DFT results

According to r²SCAN+rVV10, SrPd2Zn3 (P6/mmm) has a mean atomic volume of 18.1 Å³ per atom.

At the r2SCAN meta-GGA level, Ti8O2N3 (C2/m) shows a mean atomic volume of 11.4 Å³ per atom.

At the r2SCAN meta-GGA level, Sc3Cu9Ga2 (Immm) shows a mean atomic volume of 14.5 Å³ per atom.

At the r²SCAN+D3(BJ) level, Sr2CaBr6 (C2/m) shows a mean atomic volume of 33.9 Å³ per atom.

According to SevenNet-0+D3(BJ) (machine-learned potential), BaAs2O6 (C2/c) (uniaxial [001] strain of +0.75%) has a mean atomic volume of 14.4 Å³ per atom.

At the r2SCAN meta-GGA level, Ca2Pd5SnGe2 (P4/mbm) shows a mean atomic volume of 18.4 Å³ per atom.

At the DFT (PBEsol) level, Rh2CdZn3 (Cmmm) shows a mean atomic volume of 14.2 Å³ per atom.

According to r2SCAN meta-GGA, PrGdZn2As2O2 (P4mm) has a mean atomic volume of 18.2 Å³ per atom.

According to r²SCAN+U, Ca6Co3RuO12 (R32) has a mean atomic volume of 11.3 Å³ per atom.

According to r2SCAN meta-GGA, CsCu6O8 (Cmmm) has a mean atomic volume of 14.7 Å³ per atom.

At the DFT (PBEsol) level, CaLaAgSSe2 (Cmcm) shows a mean atomic volume of 24.1 Å³ per atom.

According to LAK, Heusler Ni2TiGa has a mean atomic volume of 13.0 Å³ per atom. As measured, it has a volume of 12.71 Å³/atom (diffraction).

At the TM level, pyrite-type PbO2 (Pa-3) shows a mean atomic volume of 13.1 Å³ per atom. In the lab, PbO2 (P42/mnm) shows a volume of 13.87 Å³/atom (diffraction).

According to PET-MAD-S 1.6 (machine-learned potential), ordered Zr0.5Ti1.5B (P-1) ((100) plane strained biaxially by +0.75%) has a mean atomic volume of 14.4 Å³ per atom.

According to DFT (PBEsol), MgRbCl3 (Pm-3m) has a mean atomic volume of 24.6 Å³ per atom. When MgRbCl3 (P63/mmc) is measured, the volume is 25.54 Å³/atom (diffraction).

At the r2SCAN meta-GGA level, Ca4SmO(BO3)3 (SmCOB) (Cm) shows a mean atomic volume of 12.6 Å³ per atom. As measured, it has a volume of 12.76 Å³/atom (diffraction).